First-principles data

HSE06 run on Mg2TiSn intermetallic (P4/mmm) finished: theoretical band-gap energy = 0.0 eV
HSE06 run on Zr2VC3 (P4/mmm), on the lattice of Ta2VC3 finished: theoretical band-gap energy = 0.0 eV
LDA run on RbClF (I4/mmm) finished: theoretical band-gap energy = 2.9 eV
evGW0@PBEsol run on lithium magnesium iodide (Li2MgI4) (P-1) finished: theoretical band-gap energy = 4.1 eV
LAK run on BaSrGeS4 (P21/m), uniaxial strain ∥ [100]: -0.8% finished: theoretical band-gap energy = 3.3 eV
HSE06 run on silver mercury fluoride (Ag2HgF8) (P4/mcc) finished: theoretical band-gap energy = 3.0 eV
HSE06 run on lithium tantalum oxide (LiTaO3) (Pnma) finished: theoretical band-gap energy = 4.3 eV; vs measured: LiTaO3 (R3c): band gap 4.71 eV (UV absorption edge)
HSE06 run on GdP5 (P21/m) finished: theoretical band-gap energy = 0.6 eV
r2SCAN run on magnesium zirconium fluoride (MgZrF6) (Fm-3m) finished: theoretical band-gap energy = 7.5 eV
GW (G0W0 from r2SCAN) run on Li4GeO4 (Cmcm) finished: theoretical band-gap energy = 7.7 eV
mTASK run on barium mercury sulfide (Ba2HgS5) (Pnma), cell and ions relaxed in r2SCAN+rVV10 finished: theoretical band-gap energy = 2.9 eV
r2SCAN+rVV10 run on C22H42Si2 (P-1) finished: theoretical band-gap energy = 3.7 eV
MS-B86bl run on NbZn2Al intermetallic (P4/mmm) finished: theoretical band-gap energy = 0.0 eV
HSE06 run on PbYAgS3 (C2/m) finished: theoretical band-gap energy = 2.0 eV
HSE12s run on CaCuAs (P63/mmc) (remark: doubtful) finished: theoretical band-gap energy = 0.7 eV
HSE06 run on Sr7CaTi8O24 (Pm-3m) finished: theoretical band-gap energy = 3.4 eV
HSE06+D3 run on Zn2PN3 (Cmc21) finished: theoretical band-gap energy = 4.3 eV; vs measured: band gap 3.8 eV (powder, 295 K, diffuse reflectance)
HSE06 run on TaAu (P4/mmm) finished: theoretical band-gap energy = 0.0 eV
DD-RSH-CAM+SOC run on ordered Hf0.5Ti0.5SnC2 (P3m1), biaxially strained by -2% in the (11-20) plane finished: theoretical band-gap energy = 1.7 eV
PBEsol run on lutetium bismuth aluminum oxide (LuBiAl2O6) (P4/mmm) finished: theoretical band-gap energy = 2.8 eV
r2SCAN run on lead gallium aluminum oxide (PbGa2Al2O7) (C2/c) finished: theoretical band-gap energy = 4.0 eV
HSE06 run on Y2CuAuO4 (P-6m2) finished: theoretical band-gap energy = 3.7 eV
r2SCAN run on Y3Ru2Sn intermetallic (P4/mmm) finished: theoretical band-gap energy = 0.0 eV
HSE06 run on copper cobalt manganese oxide (CuCoMnO4) (P4122) finished: theoretical band-gap energy = 0.9 eV
HSE06 run on rubidium technetium bromide (Rb2TcBr6) (Fm-3m) finished: theoretical band-gap energy = 2.6 eV
HSE06+D3(BJ) run on C26H26F2N2S3 (P-1) finished: theoretical band-gap energy = 1.6 eV
vdW-DF run on RbPtO6I (P312), +1.6% (11-20) biaxial strain, out-of-plane dimension fixed finished: theoretical band-gap energy = 0.8 eV
HSE06 run on ordered Sc0.25In0.25Al0.5N (Cm) finished: theoretical band-gap energy = 3.4 eV
r2SCAN run on ordered Hf0.5Zr0.5GeAs (P4mm) finished: theoretical band-gap energy = 0.0 eV
HSE06 run on mercury indium telluride (Hg5In2Te8) (I-4m2) finished: theoretical band-gap energy = 0.8 eV; vs measured: Hg5In2Te8 (sphalerite superlattice): band gap 0.7 eV (298 K)
HSE06 run on Mg3SeS2 (Cc) finished: theoretical band-gap energy = 4.1 eV
HSE06 run on Rb2KBiF6 (Fm-3m) finished: theoretical band-gap energy = 6.1 eV